{"compound": "monoclinic La2Ti3O9(31-3) surface", "space_group": "C2/m, monoclinic", "system": "top layer half a layer of O, then La2Ti3O3, from the bulk band edges", "method": "HSE06", "surface ionisation energy [eV]": 7.48}
{"compound": "rhombohedral LiSc2MgHg4", "space_group": "R-3m, rhombohedral", "method": "r2SCAN", "Sc 3d projected DOS at the Fermi level (states/eV per Sc atom)": 0.78, "Hg 5d projected DOS at the Fermi level (states/eV per Hg atom)": 0.017}
{"compound": "spinel ZnCr2Se4", "system": "double counting: fixed, bands: pbesol, kelvin: 600", "method": "PBEsol+DMFT at 600 K with a fixed double counting, paramagnetic", "gap in the paramagnetic DMFT spectral function [eV]": 0.8, "DMFT persistent local moment [μ_B]": 3.24, "maximum DMFT instantaneous local moment √⟨m_z²⟩ [μ_B]": 3.45, "lab value": "ZnCr2Se4 (Fd-3m): optical gap 1.28 eV (at room temperature, by optical measurement, on a single crystal)"}
{"compound": "monoclinic MgScAlO4", "space_group": "P2/m, monoclinic", "method": "HSE06", "calculated minimum direct energy gap [eV]": 5.93}
{"compound": "hexagonal WNiP2", "space_group": "P63/mmc, hexagonal", "system": "conduction-band electrons", "method": "r²SCAN with spin–orbit coupling", "remark": "The undoped crystal's own electrons and holes change the coefficient by 10 μV/K or more up to 10²¹ per cm³ at 300 K, up to 10²¹ at 600 K and up to 10²¹ at 900 K, and the second set's often at heavier doping and lower temperature too. Those values hang on the overlap, and on giving electrons and holes the same relaxation time. r2SCAN can close a real gap. HSE06 gives these bands no gap", "(S²σ/τ)_max at T = 900 K [×10¹⁰ W/(m K² s)]": 2.7}
{"compound": "hexagonal Pd3Pt", "space_group": "P63/mmc, hexagonal", "method": "PBEsol", "D(E) averaged from about 0.2 eV below to about 0.2 eV above EF [states/eV per atom]": 2.150}
{"compound": "face-centered cubic Pa", "method": "r2SCAN", "shear modulus G [GPa]": 33.9, "modulus of elasticity [GPa]": 91.3, "Poisson's ratio (μ)": 0.35, "density [g cm⁻³]": 15.3, "B [GPa]": 98.5, "Ranganathan–Ostoja-Starzewski anisotropy index": 13, "lab value": "Pa (Pa-I, body-centered tetragonal, I4/mmm): bulk modulus 118 GPa (298 K, isothermal, Birch-Murnaghan fit, high-pressure X-ray diffraction); Pa (bct, I4/mmm): density 15.4 g/cm³"}
{"compound": "orthorhombic Mg2PdO4", "space_group": "Cmmm, orthorhombic", "method": "r2SCAN", "E_form [eV per atom]": -2.01}
{"compound": "orthorhombic BaSr3Ge2", "space_group": "Pmc21, orthorhombic", "system": "conduction-band electrons", "method": "r²SCAN with spin–orbit coupling", "remark": "The undoped crystal's own electrons and holes change the coefficient by 10 μV/K or more up to 10¹⁸ per cm³ at 600 K and up to 10¹⁹ at 900 K, and the second set's often at heavier doping and lower temperature too. Those values hang on the gap, and on giving electrons and holes the same relaxation time. r2SCAN usually makes a gap too narrow. HSE06 gives these bands a gap of 0.54 eV", "S (900 K, doping 1e+18 cm⁻³) [uV/K]": -159, "S (900 K, doping 1e+19 cm⁻³) [uV/K]": -231, "S (900 K, doping 1e+20 cm⁻³) [uV/K]": -146, "S (900 K, doping 1e+21 cm⁻³) [uV/K]": -84}
{"compound": "hexagonal CoAl6Ge2", "space_group": "P-62m, hexagonal", "method": "r2SCAN", "interband contribution to ε2 at 3 eV": 40, "interband contribution to ε2 at 5 eV": 6.8}
{"compound": "tetragonal PtPd4(110) surface", "space_group": "I4/m, tetragonal", "system": "film thickness 13.0 Å", "method": "r²SCAN+D3(BJ)-ATM+SOC", "calculated band gap Eg [eV]": 0.00}
{"compound": "Gd3AcV4O16", "space_group": "C222", "method": "r2SCAN", "depth of the other spin channel's band edge below the valence band maximum [eV]": 0.01, "width of the fully spin-polarized energy window above the CBM [eV]": 0.04}
{"compound": "orthorhombic Y4CS2", "space_group": "Cmmm, orthorhombic", "method": "r2SCAN", "D(E) averaged from about 0.4 eV below to about 0.4 eV above EF [states/eV per atom]": 0.459}
{"compound": "MgZnSe2", "space_group": "Pnma", "method": "r²SCAN+rVV10", "∂Eg/∂p [meV/GPa]": 83.7, "calculated bandgap volume deformation potential αV [eV]": -3.56, "calculated volume deformation potential of the minimum direct band gap [eV]": -3.56, "B [GPa]": 42.5}
{"compound": "trigonal ScTiSbO6", "space_group": "P-31c, trigonal", "system": "Ti antisite on the Sb site", "method": "r²SCAN with HSE06 band edges", "acceptor ionization energy (0/-1) [eV]": 0.86, "charge-state transition level (0/-1) under the CBM [eV]": 3.58}
{"compound": "CsCl-type MgRh", "space_group": "Pm-3m", "method": "r2SCAN", "ħω_max [meV]": 41}
{"compound": "monoclinic Cs2Cu2ThTe4", "space_group": "C2/m, monoclinic", "method": "r²SCAN+rVV10", "me* (DOS) [m₀]": 0.77, "conduction band effective density of states Nc at 300 K [per cm³]": 1.7e+19, "energy offset of the second conduction band from the first [eV]": 0.97, "hole effective mass mh* [m₀]": 0.74, "density of states effective mass of holes [m₀]": 2.0, "effective valence band density of states (300 K) [per cm³]": 7.1e+19}
{"compound": "I-4 Cu2ZnSnSe4(100) on F-43m AlAs(100)", "method": "r²SCAN+rVV10 with HSE06 band edges", "VBO (Cu2ZnSnSe4 − AlAs) [eV]": 0.53, "CBO (Cu2ZnSnSe4 − AlAs) [eV]": -0.69}
{"compound": "trigonal InAlVF6", "space_group": "P312, trigonal", "system": "at 300 kelvin", "method": "r²SCAN+U", "κph [W/(m·K)]": 1.3, "lattice thermal conductivity without isotope scattering [W/(m·K)]": 1.3, "lattice thermal conductivity of a polycrystal with 100 nm grains [W/(m·K)]": 1.2, "lattice thermal diffusivity αL [mm²/s]": 0.61, "heat capacity at constant volume (Cv) [MJ/(m³ K)]": 2.16, "heat-capacity-weighted anharmonic phonon linewidth as a percentage of frequency": 3.9}
{"compound": "monoclinic BiCrO3", "space_group": "P21/c, monoclinic", "method": "r²SCAN+U", "calculated minimum direct energy gap [eV]": 1.96, "calculated band-gap energy (incl. SOC) [eV]": 1.72, "lab value": "BiCrO3 (monoclinic distorted perovskite, C2/c): band gap 1.4 eV (powder, soft X-ray emission and absorption)"}
{"compound": "Ti2Mo2C3", "space_group": "C2/m", "system": "+2.25% biaxial strain in the (001) plane", "method": "r2SCAN", "longest Mo bond length in the first coordination shell [Å]": 2.153, "ε⊥ (normal to the (001) plane) [%]": -1.101}
{"compound": "monoclinic Re2SCl12", "space_group": "P21/m, monoclinic", "method": "r²SCAN+rVV10", "E_hull [meV atom⁻¹]": 7, "cohesive energy per atom [eV per atom]": 3.07, "density [g cm⁻³]": 3.70, "formation enthalpy with spin-orbit coupling [eV per atom]": -0.739}
{"compound": "rhombohedral Rb2KAl3F12", "space_group": "R-3m, rhombohedral", "method": "r2SCAN", "effective mass of electrons [m₀]": 0.54}
{"compound": "monoclinic MgCoMn3O8", "space_group": "C2/m, monoclinic", "method": "r²SCAN+U", "occupation n_3d per Co atom": 7.0, "centre of gravity of the occupied Co 3d states with respect to the top of the valence band [eV]": -3.94, "occupation n_3d per Mn atom": 4.8, "centre of gravity of the occupied Mn 3d states with respect to the top of the valence band [eV]": -4.64, "occupation n_2p per O atom": 5.0, "centre of gravity of the occupied O 2p states with respect to the top of the valence band [eV]": -3.92}
{"compound": "SrCo(SeO4)2", "space_group": "R-3", "system": "at 300 K", "method": "r²SCAN+U", "frequency ω at which the normalized cumulative κL reaches 50% [cm-1]": 54, "frequency ω at which the normalized cumulative κL reaches 90% [cm-1]": 221}
{"compound": "Mn2GeO4", "space_group": "Pbam", "method": "Boltzmann equation in the hybrid HSE06", "remark": "without scattering by spins", "anisotropy factor κ_lat(max)/κ_lat(min) at T = 300 K from the BTE with the HSE06 hybrid functional": 2.03, "lattice contribution to the thermal conductivity at 300 K, minimized over direction (Boltzmann equation, HSE06 hybrid functional) [W/(m·K)]": 5.51, "average lattice thermal conductivity at 300 K (HSE06) [W/(m·K)]": 7.84}
{"compound": "wurtzite BeS", "system": "(11-20) biaxial strain, ε∥ = +1.5%, ε⊥ = 0", "method": "r2SCAN", "minimum optical phonon frequency ω_min at the Γ point (imaginary modes negative) [cm-1]": 166.3}
{"compound": "tetragonal YZr2Zn", "space_group": "P4mm, tetragonal", "method": "r2SCAN", "magnetization M [Bohr magnetons per atom]": 0.14}
{"compound": "triclinic CsGaUO2(PO4)2", "space_group": "P-1, triclinic", "method": "r2SCAN", "occupation n_2p per O atom": 4.8, "centre of gravity of the occupied O 2p states with respect to the top of the valence band [eV]": -2.62}
{"compound": "NaYS2", "space_group": "R-3m", "method": "r2SCAN", "remark": "without LO-TO splitting", "highest Γ-point phonon frequency [cm-1]": 278, "lab value": "highest zone-centre phonon 279 cm⁻¹ (powder, Raman)"}
{"compound": "Mo3Rh", "space_group": "Pm-3n", "method": "HSE06", "remark": "doubtful: it includes the strain energy of another functional's geometry", "E_form [eV per atom]": 0.04}
{"compound": "rhombohedral CoBO3", "space_group": "R-3c, rhombohedral", "system": "temperature: 300", "method": "r2SCAN", "largest principal value of the r2SCAN BTE lattice thermal conductivity tensor at 300 K [W/(m·K)]": 70.51, "mean κ_lat at 300 K with no phonon–isotope scattering (r2SCAN phonon BTE) [W/(m·K)]": 69.10, "r2SCAN BTE 4ph share of heat-carrying phonon scattering at T = 300 K [%]": 2.0, "phonon MFP at 50% of cumulative κL at 300 K from the Boltzmann transport equation with r2SCAN [nm]": 127.9, "aa component of the lattice thermal conductivity tensor at 300 K (BTE with r2SCAN force constants) [W/(m·K)]": 70.51, "phonon thermal conductivity along b at 300 K from r²SCAN Boltzmann transport calculations [W/(m·K)]": 70.51}